DFT results

Compound & Space group & Case & Theory & Remark & Result & measured \\
\hline
C10H6O2N2F6 & P-1 & - & HSE06 & - & calculated bandgap energy 4.0 eV & - \\
Ba2ZrO4 (001) on NbRuSb (100), coincidence cell 2 & - & - & r2SCAN+rVV10 with HSE06 band edges & - & band offset VBM(Ba2ZrO4) − VBM(NbRuSb) -2.14 eV; band offset CBM(Ba2ZrO4) − CBM(NbRuSb) 1.47 eV & - \\
delafossite ScAgO2 & R-3m & - & r2SCANh & - & heat of formation -2.5 eV per atom & - \\
Ga3Sr & P6_3/mmc & - & r2SCAN & - & CIE L* 82; colour parameter a* -2; CIE b* 5; C*_ab 5 & - \\
NH4BeF3 & P2_1/c & - & r2SCAN+rVV10 & has imaginary modes; without LO-TO splitting & highest phonon wavenumber at q = 0 (without LO–TO splitting) 3504 cm⁻¹ & - \\
defect chalcopyrite Ga2ZnTe4 & I-4 & Te_Zn, under the most favorable growth conditions for the defect & r2SCAN+rVV10 with HSE06 band edges & - & formation energy at the VBM for charge state +2 0.92 eV; formation energy at the VBM for charge state +1 0.99 eV; formation energy at the VBM for charge state 0 1.50 eV; formation energy at the VBM for charge state -1 2.71 eV; formation energy at the VBM for charge state -2 4.16 eV & - \\
Na3Th(PO4)(P2O7) & P-1 & - & r2SCAN & - & atomic volume 13 A^3/atom & - \\
alpha-VTeO4 & P2_1/c & - & r2SCAN+U+rVV10 & - & ⟨q_Bader⟩(V) 2.15 e; ⟨q_Bader⟩(Te) 2.44 e; ⟨q_Bader⟩(O) -1.15 e & - \\
Sr3Ba3As2P4 & P-62m & - & r2SCAN+rVV10 & - & ⟨q_Bader⟩(Ba) 1.31 e; ⟨q_Bader⟩(Sr) 1.40 e; ⟨q_Bader⟩(As) -1.34 e; ⟨q_Bader⟩(P) -1.36 e & - \\
HgFr2Cl4 & I4/mmm & - & r2SCAN+rVV10 & - & E(VB) − E(VB−1) 0.21 eV & - \\
SrHfO3 & Cmcm & - & HSE06 & - & unit-cell edge length a 5.923 Å; length of lattice vector b 12.34 Å; length of lattice vector c 5.720 Å; density 4.989 g/cm^3; mean nearest-neighbour distance 2.036 Å; smallest first-neighbour distance of oxygen 1.858 Å & SrHfO3 (orthorhombic perovskite, Pnma): density = 7.6 g/cm³ \\
GaPtDy & Pnma & - & r2SCAN & - & Ga-site V_zz 8.18 ×10²¹ V/m²; electric field gradient asymmetry η at the gallium nucleus 0.14; Ga quadrupolar coupling magnitude 33.8 MHz; highest Ga NQR frequency 17.0 MHz & - \\
VFeO4 & Cmcm & - & r2SCAN+U shifted to the HSE06 gap & - & direct optical absorption onset E_onset at 1 μm⁻¹ 3.57 eV; calculated absorption onset relative to the band gap 0.21 eV; direct optical absorption onset E_onset at 10 μm⁻¹ 3.73 eV; direct absorption coefficient at 589 nm 0.00 per μm; photovoltaic efficiency limit of a 0.5 μm film from direct optical transitions 1.0 % & - \\
Zn0.625Mg0.375Se0.3125Te0.6875/CdSe heterojunction, coherently strained to (001)-oriented Zn0.875Cd0.125Te & - & - & HSE06 + SOC & - & band offset CBM(CdSe) − CBM(Zn0.625Mg0.375Se0.3125Te0.6875) -1.114 eV; band offset VBM(Zn0.625Mg0.375Se0.3125Te0.6875) − VBM(CdSe) 0.450 eV; calculated band gap E_g of Zn0.625Mg0.375Se0.3125Te0.6875 2.033 eV; calculated band gap E_g of CdSe 1.369 eV & - \\
ZrSc2YSb2 & I4mm & - & r2SCAN & - & ρλ along the worst axis 47.0 ×10⁻¹⁶ Ω m²; current spin polarisation P 16 % & - \\
AlB2-type TiB2 & P6/mmm & - & PBEsol & doubtful & Drude plasma frequency for light polarized along c 3.365 eV & - \\
MnHC2O3 & P2_1/c & - & r2SCAN & - & logarithmic derivative of the magnetic moment with respect to volume 0.05; B 47.3 GPa & - \\
Ga4Ni3MgLa2 & P-4m2 & - & r2SCAN & - & Ga 4s orbital occupancy per atom 1.3; occupied Ga 4s band center relative to the Fermi level -6.34 eV; Ga 4p orbital occupancy per atom 2.4; occupied Ga 4p band center relative to the Fermi level -2.39 eV & - \\
GaLa2 & Pnma & - & r2SCAN & - & real part of the dielectric function at 633 nm -3.8; ε″(633 nm) 27 & - \\
MoNb3 & Fm-3m & - & r2SCAN & metallic, and in good metals electrons carry most of the heat & κ_el at 300 K from the Wiedemann–Franz relation 64 W/(m·K); ratio of bulk modulus to shear modulus 7.00; longitudinal sound velocity 5.11 km s⁻¹; shear wave velocity 1.77 km s⁻¹; mean acoustic wave velocity 2.01 km s⁻¹; Debye temperature (Θ_D) 232 K; lower limit of lattice thermal conductivity 0.72 W/(m·K) & MoNb3 (alloy, Im-3m): Debye temperature = 305 K (calorimetric, low-temperature specific heat) \\
Pd5Au5In2 & C2/m & - & r2SCAN & - & In-site V_zz 3.52 ×10²¹ V/m²; electric field gradient asymmetry η at the indium nucleus 0.14; In quadrupolar coupling magnitude 65.7 MHz; highest In NQR frequency 10.9 MHz & - \\
MnCuBr6 & C2/m & - & r2SCAN + SOC & - & net spin magnetization 0.11 T & - \\
Au9Ag2Ba & R-3m & - & r2SCAN & - & Ba-site V_zz 6.18 ×10²¹ V/m²; electric field gradient asymmetry η at the barium nucleus 0.00; Ba quadrupolar coupling magnitude 35.3 MHz; highest Ba NQR frequency 17.6 MHz; Ag-site V_zz -1.38 ×10²¹ V/m²; electric field gradient asymmetry η at the silver nucleus 0.00 & - \\
ZrV3S5Te3 & P3m1 & - & PBEsol+SOC & - & D(E) averaged from about 0.4 eV below to about 0.4 eV above E_F 0.735 states/eV per atom; maximum atom-resolved spin moment 1.238 μ_B; maximum magnitude of the site-projected orbital moment 0.026 μ_B & - \\
Mg6Bi2PN & Fm-3m & (110) surface, ending in 2 Mg over Mg2Bi2PN, from the bulk band edges & r2SCAN & - & E_vac − E_VBM 3.9 eV & - \\
AlPdSc2 & Fm-3m & - & r2SCAN & - & average Bader volume of Sc 11.7 Å^3; average Bader volume of Pd 27.5 Å^3; average Bader volume of Al 24.5 Å^3 & - \\
BiAuK2 & Cmcm & - & r2SCAN + SOC & The undoped crystal's own electrons and holes change the coefficient by 10 μV/K or more up to 10¹⁸ per cm³ at 900 K, and the second set's often at heavier doping and lower temperature too. Those values hang on the gap, and on giving electrons and holes the same relaxation time. r2SCAN usually makes a gap too narrow. HSE06 gives these bands a gap of 1.28 eV & intrinsic S at T = 600 K (DOS scattering model) -892 μV K⁻¹; intrinsic S at T = 900 K (DOS scattering model) -591 μV K⁻¹ & - \\
Ni3VS4 & P-43m & - & r2SCAN & - & unscreened Drude plasma frequency ħω_p 1.27 eV; lowest plasmon frequency 20.24 eV; percentage of solar radiation absorbed by an opaque slab 64 %; visible light transmittance of a 10 nm film 37 %; average interband ε₂ between 800 and 2500 nm 12 & - \\
inverse Heusler GaCoFe2 & - & - & r2SCAN & - & atomic volume 12 A^3/atom & GaCoFe2 (Fm-3m): volume = 11.99 Å³/atom (diffraction) \\
MoSrSiO6 & P1 & - & r2SCAN & - & heat of formation -2.8 eV per atom & - \\
ThNaRbCl6 & P-31c & - & r2SCAN+rVV10 & - & calculated E_g (direct) 5.39 eV; bandgap calculated with spin–orbit coupling (SOC) 5.29 eV & - \\
SrNiAu2 & R3m & - & LDA & - & lowest optical-branch frequency at the BZ center (negative for an imaginary mode) 67.90 cm⁻¹ & - \\